CaGe2 (space group R-3m, rhombohedral), in the CaSi2 lattice by DFT (PBEsol) → ρ(300 K) 39.7 μΩ-cm
Ti3N2H2 (space group R-3m, rhombohedral) by DFT (r2SCAN) → ρ(300 K) 16.7 μΩ-cm
Au (space group Fm-3m), -2% biaxial strain in the (001) plane by DFT (r2SCAN) → ρ(300 K) 2.7 μΩ-cm [observed: unstrained Au (Fm-3m): resistivity 2.21 μΩ cm (at 293 K)]
CuAl2 (space group P-3m1, trigonal), in the NiAl2 lattice by DFT (PBEsol) → ρ(300 K) 4.4 μΩ-cm [observed: unstrained CuAl2 (body-centered tetragonal, I4/mcm): resistivity 8 μΩ cm]